Simulation summary

We ran DFT (r2SCAN) on Fe₂LaSi₂ (#139) and found that its mean atomic volume is 17.1 Å^3/atom.
We ran DFT (PBE) on SrIn4 (C2/m) and found that its enthalpy of formation is -0.29 eV atom⁻¹.
When W₂Mg (#227) is calculated with PET-OMAD-S (machine-learned potential), the mean atomic volume is 17.7 Å^3/atom.
When NiCl (Fm-3m) is calculated with DFT (LDA), the net magnetic moment μ is 0.00 μB per atom.
When O1-cobalt dioxide (#164) is calculated with DFT (r2SCAN), the first-stage gravimetric O₂ release capacity is 8.8 %.
When Ga substituting for Sn (next to 1 Ge and 3 Sn) in GeSn3 (P2/m) (16.7% Ga) is calculated with r2SCAN+SOC, the D(E) averaged from about 0.4 eV below to about 0.4 eV above EF is 0.250 states/eV per atom.
When CoBaO₂ (#152) is calculated with DFT (r2SCAN), the calculated smallest valence-to-conduction band separation at the same k-point is 0.88 eV.
When silver tetrafluoroaurate (#140) is calculated with DFT (r2SCAN), the optical dielectric constant calculated with r2SCAN is 4.35.
We ran DFT (r2SCAN) on SnZnAg₂La₂ (#7) (at the lattice parameters of La₂Pd₂ZnSn) and found that its D(E) averaged from about 0.4 eV below to about 0.4 eV above EF is 0.658 states/eV per atom.
We ran GLLB-SC on HgCdZnTe3 (P3m1) and found that its hole effective mass (harmonic mean over directions) is 0.077 m_0.
When cubic BAs (F-43m) (+3% biaxial strain in the (001) plane) is calculated with PET-OMat-S (machine-learned potential), the E_strain is 20.56 meV per atom and the average in-plane normal stress (+ tensile, − compressive) is 7.569 GPa.
When NbBeRbO₄ (#4) is calculated with DFT (r2SCAN), the mean atomic volume is 15.3 Å^3/atom.
We ran DFT (PBE) on PtIrSi (#216) and found that its crystallographic density Dx is 15.07 g/cm³, its E_hull (compound itself excluded from the hull) is -50 meV per atom, its cohesive energy (E_coh) is 6.48 eV atom⁻¹ and its total DOS at the Fermi energy is 0.31 per eV per atom.
We ran PBE+D3(BJ) on a sheet of Ga2TeSe (R3m) (2 layers) and found that its cleavage energy Ecl is 0.32 J/m².
We ran DFT (LDA) on Al₂GaN₃ (#139) ([100] axis strained uniaxially by +3%) (remark: doubtful) and found that its hole effective mass (harmonic mean over directions) is 0.562 m_0.
We ran DFT (r2SCAN) on ilmenite sodium niobate and found that its high-frequency relative permittivity is 3.74, its lowest zone-center optical phonon frequency is 166 cm-1 and its highest phonon frequency at Γ with the non-analytical term correction is 812 cm-1.
We ran DFT (PBE) on Ir₂AcB₂ (#180) and found that its mean atomic volume is 16.1 Å^3/atom.
We ran DFT (r2SCAN) on BeLuF₅ (#85) and found that its high-frequency relative permittivity is 2.04, its lowest zone-center optical phonon frequency is 51 cm-1 and its highest phonon frequency at Γ with the non-analytical term correction is 906 cm-1.
When Rb₂CaTe₂O₆ (#166) is calculated with DFT (r2SCAN), the calculated smallest valence-to-conduction band separation at the same k-point is 4.19 eV.
We ran DFT (LDA) on NaInS2 (R-3m) and found that its mean atomic volume is 19.9 Å^3/atom. When NaInS2 (R-3m) is measured, the volume is 20.76 Å³/atom (diffraction).
When hexagonal tantalum diboride is calculated with DFT (PBEsol), the lowest zone-center optical phonon frequency (negative if imaginary) is 414.2 cm-1, the basal-plane resistivity due to electron-phonon scattering at 300 K is 9.556 uOhm cm, the phonon-limited electrical resistivity ρc at 300 K is 9.450 uOhm cm, the electron-phonon coupling constant λ is 0.865 and the electron mean free path at 300 K is 6.614 nm. As measured, it has a resistivity of 14 μΩ cm and a resistivity of 37 μΩ cm (hexagonal).
We ran GFN1-xTB (tight binding) on ordered Ge₀.₇₅Si₀.₂₅ (#115) (biaxially strained by +1.5% in the (001) plane) and found that its mean atomic volume is 24.1 Å^3/atom.
When lanthanum oxybromide (#166) is calculated with vdW-DF3-opt2, the crystallographic density Dx is 5.41 g/cm³ and the E_hull (compound itself excluded from the hull) is 114 meV per atom. Measurements on LaOBr (PbFCl type, P4/nmm) find a density of 6.11 g/cm³ (X-ray density from lattice constants, X-ray diffraction).
We ran r2SCAN+rVV10 on rock-salt PbSe (Fm-3m) (at 4 GPa) and found that its mean atomic volume is 27.2 Å^3/atom. Experiment gives PbSe (Fm-3m) at ambient pressure a volume of 28.45 Å³/atom (120 K, diffraction).
When anatase-type tin dioxide is calculated with DFT (PBEsol), the incompressibility is 152 GPa. In the lab, SnO2 (P42/mnm) shows a bulk modulus of 203 GPa (polycrystal, ultrasonic).
When Si₃O₄F₄ (#122) is calculated with DD-r2SCANH, the calculated bandgap is 12.03 eV.
We ran optB88-vdW on an ultrathin sheet of SnSb₂Te₄ (#166) (2-layer-thick film) and found that its cleavage energy Ecl is 0.38 J/m².
When Ta₂Ti₅C₂N₆ (#12) is calculated with DFT (r2SCAN), the crystallographic density Dx is 7.54 g/cm³, the E_hull (compound itself excluded from the hull) is 76 meV per atom, the cohesive energy (E_coh) is 7.04 eV atom⁻¹ and the total DOS at the Fermi energy is 0.28 per eV per atom.
When hafnium disulfide (#227) is calculated with r2SCAN+rVV10, the calculated bandgap is 0.85 eV. In the lab, HfS2 (phase not stated) shows a band gap of 1.96 eV (single crystal, 298 K, indirect, E perpendicular to c, optical transmission).
When FeAg₂O₃ (#5) is calculated with DFT (r2SCAN), the crystallographic density Dx is 6.92 g/cm³, the E_hull (compound itself excluded from the hull) is 43 meV per atom, the cohesive energy (E_coh) is 3.91 eV atom⁻¹ and the total DOS at the Fermi energy is 0.08 per eV per atom.
When Li2BaGe2 (I4/mmm) is calculated with DFT (r2SCAN), the net magnetic moment μ is 0.00 μB per atom.
We ran DFT (PBEsol) on antifluorite magnesium germanide and found that its longitudinal wave velocity of the polycrystalline aggregate is 5.947 km/s, its transverse acoustic velocity vT in polycrystalline form is 3.721 km/s and its elastic Debye temperature θD is 439.3 K. When it is measured, the Debye temperature is 488 K.